{"formula": "tetragonal NbCoRu₂", "sg": "P4/mmm, no. 123", "xc": "r²SCAN", "average volume per atom [A^3/atom]": 13.8}
{"formula": "orthorhombic Cr₄O₅F₂", "sg": "C222₁, no. 20", "xc": "r²SCAN+U+rVV10", "average volume per atom [A^3/atom]": 10.2}
{"formula": "rock-salt ScSb", "sg": "Fm-3m", "xc": "PBEsol", "average volume per atom [A^3/atom]": 24.5, "experiment": "volume 24.87 Å³/atom (diffraction)"}
{"formula": "Nb4B2SnTe", "sg": "P-6m2", "xc": "PBEsol", "average volume per atom [A^3/atom]": 16.2}
{"formula": "tetragonal barium lead oxide", "case": "+1% (100) biaxial strain", "xc": "optPBE-vdW", "average volume per atom [A^3/atom]": 16.7, "experiment": "unstrained BaPbO3 (C2/m): volume 15.47 Å³/atom (diffraction)"}
{"formula": "hexagonal Ti₄AlC₂Se", "sg": "P6̄m2, no. 187", "xc": "PBEsol", "average volume per atom [A^3/atom]": 13.4}
{"formula": "wurtzite cadmium(II) sulfide", "case": "uniaxially strained by -2% along [112̄0]", "xc": "PET-OMAD-S (machine-learned potential)", "average volume per atom [A^3/atom]": 24.6, "experiment": "unstrained CdS (P63mc): volume 25.12 Å³/atom (diffraction)"}
{"formula": "CuInI3Br", "sg": "P1", "xc": "r²SCAN+rVV10", "average volume per atom [A^3/atom]": 35.6}
{"formula": "rhombohedral Al₅N₂P₂As", "sg": "R3m, no. 160", "case": "uniaxially strained by -1% along [11̄00]", "xc": "PET-OMat-S (machine-learned potential)", "average volume per atom [A^3/atom]": 16.7}
{"formula": "Ca2OS", "sg": "Pmmn", "xc": "r²SCAN", "average volume per atom [A^3/atom]": 19.3}
{"formula": "rhombohedral CdInSbSe", "sg": "R3m, no. 160", "xc": "r²SCAN+rVV10", "average volume per atom [A^3/atom]": 31.7}
{"formula": "Au2GeTe", "sg": "R-3m", "xc": "r²SCAN", "average volume per atom [A^3/atom]": 21.5}
{"formula": "rock-salt SrSe", "sg": "Fm-3m", "xc": "r²SCAN", "average volume per atom [A^3/atom]": 30.9, "experiment": "volume 30.23 Å³/atom (diffraction)"}
{"formula": "orthorhombic V₄Cr₃Ru", "sg": "Pmmm, no. 47", "xc": "r²SCAN", "average volume per atom [A^3/atom]": 12.9}
{"formula": "AgPb4V3O12", "sg": "P63", "xc": "HSE06", "average volume per atom [A^3/atom]": 16.6}
{"formula": "orthorhombic YNiGe₂", "sg": "Cmcm, no. 63", "xc": "r²SCAN", "average volume per atom [A^3/atom]": 17.6}